{"formula": "Pb₂OClF", "sg": "Cmme", "xc": "r²SCAN", "remark": "without LO-TO splitting", "maximum zone-center phonon frequency (no LO-TO splitting) [cm^-1]": 453}
{"formula": "ammonium lithium sulfate", "sg": "Pna2₁", "case": "(010) face, outermost layer H, subsurface H, NO and 2 H, from the bulk band edges", "xc": "r²SCAN", "conduction band minimum below the vacuum level [eV]": 0.41}
{"formula": "SrSi/Si(110) contact, with segregated Ir", "xc": "r²SCAN", "interfacial energy γ [J m-2]": 0.11}
{"formula": "orthorhombic BiSbSe₃", "xc": "r²SCAN+rVV10", "number of electrons in occupied 6s states per Bi atom": 2.0, "Bi 6s-band center vs. VBM (occupied states) [eV]": -10.27, "number of electrons in occupied 6p states per Bi atom": 2.3, "number of electrons in occupied 5s states per Sb atom": 1.9, "Sb 5s-band center vs. VBM (occupied states) [eV]": -8.18, "number of electrons in occupied 5p states per Sb atom": 2.5}
{"formula": "MgFeCrO4", "sg": "P4122", "case": "at 300 K", "xc": "r²SCAN+U", "third-order anharmonic force in classically sampled thermal configurations as a percent of the harmonic force": 15, "percentage contribution of four-phonon processes to the scattering of heat-carrying phonons": 3, "percentage of lattice thermal conductivity from wave-like tunnelling": 2}
{"formula": "Sc2CuGa2", "sg": "P4/mbm", "xc": "r²SCAN", "L*": 76, "CIELAB a*": 0.00, "CIE 1976 b* coordinate": -1, "C* (CIELAB color)": 1}
{"formula": "chalcopyrite CdSiAs2", "sg": "I-42d", "xc": "the Wannier-Mott model (on r²SCAN's masses and permittivity)", "remark": "by the Wannier-Mott model", "computed Eb of the optical-gap exciton [eV]": 0.01}
{"formula": "Ag₃Te₂", "sg": "P4̄2₁m", "xc": "r²SCAN+rVV10", "Ag 4d partial density of states at the Fermi level per eV per Ag atom": 0.26, "Te 5s partial density of states at the Fermi level per eV per Te atom": 0.010, "Te 5p partial density of states at the Fermi level per eV per Te atom": 1.38}
{"formula": "TaAl28", "sg": "I-43m", "xc": "r²SCAN", "ε2 at 3 eV excluding the intraband (Drude) term": 10, "ε2 at 5 eV excluding the intraband (Drude) term": 2.5}
{"formula": "NbCuAuZn", "sg": "P4mm", "xc": "r²SCAN", "mean Bader charge on niobium atoms [e]": 0.90, "mean Bader charge on copper atoms [e]": -0.48, "mean Bader charge on gold atoms [e]": -0.74, "mean Bader charge on zinc atoms [e]": 0.32}
{"formula": "C₁₂H₁₅ClO₃", "sg": "P1̄", "xc": "r²SCAN+rVV10", "number of electrons in occupied 2p states per C atom": 2.8, "C 2p-band center vs. VBM (occupied states) [eV]": -4.91, "number of electrons in occupied 1s states per H atom": 0.7, "H 1s-band center vs. VBM (occupied states) [eV]": -5.28, "number of electrons in occupied 2p states per O atom": 4.5, "O 2p-band center vs. VBM (occupied states) [eV]": -4.21}
{"formula": "MnInZrF7", "sg": "Cmcm", "xc": "r²SCAN+U", "hull distance [meV/atom]": 12, "crystal density [g/cc]": 4.32}
{"formula": "orthorhombic perovskite NGO", "xc": "r²SCAN", "stiffness coefficient c11 [GPa]": 251, "stiffness coefficient c12 [GPa]": 127, "stiffness coefficient c13 [GPa]": 134, "stiffness coefficient c22 [GPa]": 297, "stiffness coefficient c23 [GPa]": 150, "stiffness coefficient c33 [GPa]": 327}
{"formula": "Cr3Si", "sg": "Pm-3n", "case": "-3.6% biaxial strain in the (110) plane", "xc": "LDA", "volume per atom [Å³ per atom]": 10.4, "measured": "unstrained Cr3Si (Pm-3n): volume = 11.81 Å³/atom (diffraction)"}
{"formula": "RbLi₂Be₂F₇", "sg": "P2₁/c", "xc": "r²SCAN shifted to the HSE06 gap", "long-wavelength refractive index": 1.35, "electronic contribution to the dielectric constant": 1.82, "real part of the complex refractive index at 589 nm": 1.35, "long-wavelength refractive-index anisotropy": 0.001, "birefringence at a wavelength of 589 nm": 0.001, "Abbe's number": 130}
{"formula": "Rb₄PdO₄", "sg": "C2/m", "xc": "r²SCAN", "magnetic moment per atom [μ_B/atom]": 0.22}
{"formula": "Mg₁₇InAl₁₁", "sg": "Cm", "xc": "r²SCAN", "EFG Vzz (In) [×10²¹ V/m²]": -2.07, "asymmetry parameter η of the In EFG tensor": 0.68, "In quadrupolar coupling constant CQ (absolute value) [MHz]": 38.7, "max. NQR freq. (In) [MHz]": 6.19}
{"formula": "Ti₂SnO₆", "sg": "P3̄1m", "case": "interstitial titanium (Tiᵢ)", "xc": "DD-RSH-CAM", "charge-state transition level (4+/3+) referenced to the VBM [eV]": 3.70}
{"formula": "Ag(VO)₂(PO₄)₂", "sg": "P2₁/c", "xc": "r²SCAN+U", "B/G": 2.20, "speed of longitudinal sound waves [km/s]": 5.78, "sound velocity vT (shear mode) [km/s]": 3.08, "Debye-averaged speed of sound [km/s]": 3.44, "Debye temperature (ΘD) [K]": 447, "minimum lattice thermal conductivity [W/(m K)]": 1.3}
{"formula": "trirutile Ta₂VO₆", "case": "+3% biaxial strain in the (001) plane", "xc": "PBEsol", "remark": "not the ground state", "reflectance R at λ = 589 nm [%]": 11.81, "real part of the complex refractive index at 589 nm": 1.753, "real part of the complex refractive index at 193 nm": 1.972}
{"formula": "Cs₂Au₂SnS₄", "sg": "Fddd", "xc": "r²SCAN+rVV10 shifted to the HSE06 gap", "long-wavelength refractive index": 2.25, "electronic contribution to the dielectric constant": 5.04, "real part of the complex refractive index at 589 nm": 2.37, "long-wavelength refractive-index anisotropy": 0.106, "birefringence at a wavelength of 589 nm": 0.131, "Abbe's number": 13}
{"formula": "Cs₂MnVBr₆", "sg": "Fm3̄m", "xc": "r²SCAN+U+rVV10", "local magnetic moment on Mn [Bohr magnetons]": 4.55, "local magnetic moment on V [Bohr magnetons]": 2.65}
{"formula": "non-crystalline Sn₁₁.₃Zn₁₁.₃In₁₀.₉Ge₅.₄O₆₁.₁", "xc": "r²SCAN+rVV10", "remark": "a learned potential made the glass", "minimum thermal conductivity κ_min at room temperature from the Cahill model [W/(m K)]": 0.89, "κ_min (Cahill-Pohl, high-T limit) [W/(m K)]": 0.98, "longitudinal speed of sound [km/s]": 4.75, "transverse speed of sound [km/s]": 2.44}
{"formula": "ZrNiSi", "sg": "Pnma", "xc": "r²SCAN", "computed band gap [eV]": 0.00}
{"formula": "Cs₃Tl₂NpCl₉", "sg": "P3̄m1", "xc": "HSE06", "computed smallest valence-to-conduction band separation at the same k-point [eV]": 1.69}
{"formula": "Sr₃Rh₄Sn₄", "sg": "I4̄3m", "xc": "r²SCAN", "DOS at EF with SOC [per eV per atom]": 0.45}
{"formula": "HfNb₂Se₆", "sg": "C2/m", "xc": "r²SCAN+rVV10", "distance between the nearest niobium and selenium atoms [Å]": 2.57, "distance between the nearest hafnium and selenium atoms [Å]": 2.63}
{"formula": "Co₂CuAl", "sg": "P4/mmm", "xc": "MACE-MPA-0 (machine-learned potential)", "formation energy [eV per atom]": -0.15}
{"formula": "CsIrO₂", "sg": "P3̄m1", "xc": "r²SCAN+D3(BJ)-ATM", "formation energy [eV per atom]": -0.87}
{"formula": "Cd2In2O5", "sg": "R3m", "xc": "PBEsol", "softest optical mode frequency at q = 0 (negative if unstable) [cm^-1]": 37.76}
{"formula": "P63/mmc Zr(10-11) on P63cm YInO3(10-10)", "xc": "r²SCAN+rVV10 with HSE06 band edges", "remark": "this method failed a lab check: a barrier's change between two metals on one substrate", "barrier height ΦBn [eV]": 0.279, "barrier height ΦBp [eV]": 3.29}
{"formula": "Ir(111)/CuAl₂(110)", "xc": "r²SCAN+rVV10", "separation work [J m-2]": 5.30, "closest atomic contact across the interface [Å]": 2.47, "work function of Ir minus that of CuAl₂ [eV]": 1.05}